{"compound": "rock-salt TiC", "space_group": "Fm-3m", "system": "-1.5% uniaxial strain along [111]", "method": "r²SCAN", "D(E) averaged from about 0.2 eV below to about 0.2 eV above E_F [states/eV per atom]": 0.132, "direction-averaged Drude plasma frequency [eV]": 3.828, "ħω_p,ab [eV]": 3.747, "c-axis Drude plasma frequency [eV]": 3.986, "ρ_0λ averaged over transport directions [10⁻¹⁶ Ω m²]": 23.15, "ρ_0λ within the basal plane [10⁻¹⁶ Ω m²]": 24.63}
{"compound": "α-scandium", "method": "PBE+SOC", "D(E) averaged from about 0.2 eV below to about 0.2 eV above E_F [states/eV per atom]": 1.940, "average electron speed at the Fermi level [10⁵ m/s]": 2.346}
{"compound": "hexagonal Be (beryllium)", "space_group": "P63/mmc", "system": "10 GPa", "method": "PBE+D3", "D(E) averaged from about 0.2 eV below to about 0.2 eV above E_F [states/eV per atom]": 0.055, "direction-averaged Drude plasma frequency [eV]": 5.903, "ħω_p,ab [eV]": 6.333, "c-axis Drude plasma frequency [eV]": 4.931, "ρ_0λ averaged over transport directions [10⁻¹⁶ Ω m²]": 18.19, "ρ_0λ within the basal plane [10⁻¹⁶ Ω m²]": 16.12}
{"compound": "alpha-titanium", "system": "10 GPa", "method": "DFT-LDA", "D(E) averaged from about 0.2 eV below to about 0.2 eV above E_F [states/eV per atom]": 0.993, "average electron speed at the Fermi level [10⁵ m/s]": 2.710}
{"compound": "hexagonal NiSe (nickel(II) selenide)", "space_group": "P63/mmc", "system": "using the NiS cell parameters", "method": "RPBE", "D(E) averaged from about 0.2 eV below to about 0.2 eV above E_F [states/eV per atom]": 0.554, "maximum site-projected spin moment [Bohr magnetons]": 0.000}
{"compound": "hcp hafnium", "space_group": "P63/mmc", "system": "2 GPa", "method": "r²SCAN", "D(E) averaged from about 0.2 eV below to about 0.2 eV above E_F [states/eV per atom]": 0.663, "average electron speed at the Fermi level [10⁵ m/s]": 4.264, "direction-averaged Drude plasma frequency [eV]": 4.327, "ħω_p,ab [eV]": 4.245, "c-axis Drude plasma frequency [eV]": 4.487, "ρ_0λ averaged over transport directions [10⁻¹⁶ Ω m²]": 13.94}
{"compound": "rock-salt lutetium monosulfide", "method": "WC", "D(E) averaged from about 0.2 eV below to about 0.2 eV above E_F [states/eV per atom]": 0.433, "average electron speed at the Fermi level [10⁵ m/s]": 9.047, "direction-averaged Drude plasma frequency [eV]": 7.096, "ρ_0λ averaged over transport directions [10⁻¹⁶ Ω m²]": 9.619}
{"compound": "CaCuS2", "space_group": "P4/mmm", "method": "PW91", "remark": "doubtful", "D(E) averaged from about 0.2 eV below to about 0.2 eV above E_F [states/eV per atom]": 0.253}
{"compound": "Mg2FeBr6", "space_group": "Fm-3m", "method": "WC", "D(E) averaged from about 0.2 eV below to about 0.2 eV above E_F [states/eV per atom]": 0.698, "spin polarisation of the electronic states near the Fermi level [%]": -33.78, "maximum site-projected spin moment [Bohr magnetons]": 3.386}
{"compound": "hcp Ag", "space_group": "P63/mmc", "system": "+3% uniaxial strain along [1-100], other dimensions held", "method": "GGA-PBEsol", "D(E) averaged from about 0.2 eV below to about 0.2 eV above E_F [states/eV per atom]": 0.292, "average electron speed at the Fermi level [10⁵ m/s]": 12.86, "direction-averaged Drude plasma frequency [eV]": 8.915, "ρ_0λ averaged over transport directions [10⁻¹⁶ Ω m²]": 8.482, "axial stress under uniaxial loading (tensile positive) [GPa]": 4.545, "experiment": "unstrained Ag (Fm-3m): plasma energy 9.2 eV (optical constants)"}
{"compound": "TaVN2", "space_group": "P-6m2", "method": "DFT-LDA", "remark": "doubtful", "D(E) averaged from about 0.2 eV below to about 0.2 eV above E_F [states/eV per atom]": 0.098}
{"compound": "TiWMoC2", "space_group": "R3m", "method": "optB88-vdW", "D(E) averaged from about 0.2 eV below to about 0.2 eV above E_F [states/eV per atom]": 0.710}
{"compound": "C15 yttrium dialuminide", "method": "r²SCAN", "D(E) averaged from about 0.2 eV below to about 0.2 eV above E_F [states/eV per atom]": 0.531}
{"compound": "trigonal YAl2Si2", "space_group": "P-3m1", "method": "r²SCAN", "D(E) averaged from about 0.2 eV below to about 0.2 eV above E_F [states/eV per atom]": 0.303}
{"compound": "AlB2-type hafnium diboride", "space_group": "P6/mmm", "system": "-1.6% [0001] uniaxial strain", "method": "GGA-PBE", "D(E) averaged from about 0.2 eV below to about 0.2 eV above E_F [states/eV per atom]": 0.105, "strain-induced change in total energy [meV atom⁻¹]": 3.484, "axial stress under uniaxial loading (tensile positive) [GPa]": -6.731}
{"compound": "Au", "space_group": "Fm-3m", "method": "GGA-PBEsol", "D(E) averaged from about 0.2 eV below to about 0.2 eV above E_F [states/eV per atom]": 0.284, "average electron speed at the Fermi level [10⁵ m/s]": 13.34, "direction-averaged Drude plasma frequency [eV]": 8.938, "ρ_0λ averaged over transport directions [10⁻¹⁶ Ω m²]": 8.348, "experiment": "plasma energy 9 eV"}
{"compound": "orthorhombic PdPtGe2", "space_group": "Pmn21", "method": "GGA-PBEsol", "D(E) averaged from about 0.2 eV below to about 0.2 eV above E_F [states/eV per atom]": 0.255}
{"compound": "Zr2Ni", "space_group": "I4/mcm", "system": "+1.2% uniaxial strain along [100]", "method": "GGA-PBEsol", "D(E) averaged from about 0.2 eV below to about 0.2 eV above E_F [states/eV per atom]": 1.027, "direction-averaged Drude plasma frequency [eV]": 3.381, "ρ_0λ averaged over transport directions [10⁻¹⁶ Ω m²]": 12.31, "strain-induced change in total energy [meV atom⁻¹]": 0.682, "axial stress under uniaxial loading (tensile positive) [GPa]": 0.954}
{"compound": "Al (aluminum)", "system": "ε_biax = -1% in the (110) plane", "method": "GGA-PBEsol", "D(E) averaged from about 0.2 eV below to about 0.2 eV above E_F [states/eV per atom]": 0.402, "average electron speed at the Fermi level [10⁵ m/s]": 14.34, "direction-averaged Drude plasma frequency [eV]": 12.44, "ρ_0λ averaged over transport directions [10⁻¹⁶ Ω m²]": 5.016, "experiment": "unstrained Al (Fm-3m): plasma energy 15 eV, product of resistivity and mean free path 7.6 10⁻¹⁶ Ω m² (single crystal, by Fuchs' model, residual resistivity against thickness)"}
{"compound": "hexagonal MoP (molybdenum phosphide)", "space_group": "P-6m2", "system": "(11-20) face, 6.5 Å thick film", "method": "RPBE", "D(E) averaged from about 0.2 eV below to about 0.2 eV above E_F [states/eV per atom]": 0.758}
{"compound": "cubic TaW2Mo", "space_group": "F-43m", "method": "GGA-PBEsol", "D(E) averaged from about 0.2 eV below to about 0.2 eV above E_F [states/eV per atom]": 0.414, "average electron speed at the Fermi level [10⁵ m/s]": 7.617, "Hill-averaged shear modulus G_H [GPa]": 127.9, "Hill-averaged Young's modulus [GPa]": 333.8, "C11 [GPa]": 490.9, "C12 [GPa]": 182.3}
{"compound": "(11-20) rhombohedral HfNbCN surface", "space_group": "R3m", "system": "9.4 Å thick film", "method": "rev-vdW-DF2", "remark": "doubtful", "D(E) averaged from about 0.2 eV below to about 0.2 eV above E_F [states/eV per atom]": 0.287}
{"compound": "211 MAX phase Nb2AlC", "system": "ε_biax = -4.5% in the (10-10) plane", "method": "GGA-PBEsol", "D(E) averaged from about 0.2 eV below to about 0.2 eV above E_F [states/eV per atom]": 0.374, "strain-induced change in total energy [meV atom⁻¹]": 72.02, "direction-averaged in-plane stress σ_ip (positive for tension) [GPa]": -18.63}
{"compound": "B1 scandium monosulfide", "system": "2 GPa", "method": "DFT-LDA", "D(E) averaged from about 0.2 eV below to about 0.2 eV above E_F [states/eV per atom]": 0.469, "average electron speed at the Fermi level [10⁵ m/s]": 7.968}